Simulation summary

[HSE06 hybrid DFT] β-Ga2O3 (C2/m), gallium-site hafnium paired with oxygen-site sulfur (remark: Hf_Ga–S_O(+5) may not be converged; the host may rearrange around Hf_Ga–S_O(+5); S_O(+4) may not be converged; the host may rearrange around S_O(+4)): pairing energy (positive if bound) for (Hf_Ga–S_O)^{5+} formed from Hf_Ga^{1+} + S_O^{4+} = -1.62 eV
[HSE06 hybrid DFT] Sr4S3Se (Pm-3m): computed Eg (direct) = 3.345 eV
[r2SCAN+rVV10] Rb3La3ZrTe8 (rubidium lanthanum zirconium telluride) (R-3m): per-atom electron population of the occupied Te(5s) states = 1.8, centre of gravity of the occupied Te 5s states with respect to the top of the valence band = -9.83 eV, per-atom electron population of the occupied Te(5p) states = 4.7, centre of gravity of the occupied Te 5p states with respect to the top of the valence band = -1.46 eV
[r2SCAN+rVV10] CdSe (cadmium selenide) (R3m): ∂Eg/∂p = 41.5 meV/GPa, computed band gap volume deformation potential = -2.24 eV, computed slope of the minimum direct gap vs. ln(V/V0) = -2.24 eV, bulk modulus of elasticity = 54.0 GPa [observed: CdSe (P63mc): pressure slope of the gap 50 meV/GPa (direct); CdSe (wurtzite, P63mc): bulk modulus 53 GPa]